compound	unit cell volume (experimental) [Å³]
Fe3C (Pnma, Z = 4, 20 K, diffraction)	155
Ba2ScReO6 (Fm-3m, 40 atoms per cell, 18 K, time-of-flight neutron powder diffraction)	542
MnCoGe (hexagonal Ni2In type, P63/mmc, Z = 2, 408 K)	78
La3AuSnS7 (P63, Z = 2, single crystal, 100 K, single-crystal X-ray diffraction)	564
KErP4O12 (P21, 36 atoms per cell, diffraction)	493
ErP (NaCl type, Fm-3m, 8 atoms per cell)	176
GdAg (Pm-3m, 2 atoms per cell, diffraction)	49
KNaWO2F4 (alloy, P4/nmm, Z = 2, 100 K, single-crystal X-ray diffraction)	292
La2O3 (hexagonal, P-3m1, Z = 1)	82
La6Mg23P (Fm-3m, 120 atoms per cell, 298 K, diffraction)	3140
Na5LiMo9O30 (Fdd2, Z = 8, 298 K, diffraction)	4790
NiFe2O4 (cubic inverse spinel, Fd-3m, Z = 8, neutron powder diffraction)	580
PuBi (Fm-3m, Z = 4, X-ray diffraction)	256
C5H5NO (P21/c, Z = 4, 150 K, diffraction)	477
TlV3Se2O12 (P63, 36 atoms per cell, 296 K, diffraction)	502
Mn (I-43m, 58 atoms per cell, 298 K, diffraction)	708